Simulation summary

We ran r²SCAN on Cu12GaSi3 (space group P4/mmm) and found that its volume is 11.8 Å³/atom.
We ran HSE06 on AgAs2 (space group Pca21) and found that its volume is 23.4 Å³/atom.
We ran r²SCAN on CoPd3Y4 (space group P4/mmm) and found that its volume is 21.0 Å³/atom.
When Mg5Pd6Sc (space group P2/m) is calculated with r²SCAN, the volume is 16.1 Å³/atom.
When CrMoV2 (space group Fm-3m) is calculated with PBEsol, the volume is 13.0 Å³/atom.
When Au3La2PdSi4 (space group P-4m2) is calculated with r²SCAN, the volume is 19.4 Å³/atom.
When F6NaPa (space group Fm-3m) is calculated with r²SCAN, the volume is 21.0 Å³/atom.
As measured, Cu2Mg (Fd-3m) has a volume of 14.42 Å³/atom (diffraction). We ran r²SCAN on Cu2Mg (space group P63/mmc) and found that its volume is 14.0 Å³/atom.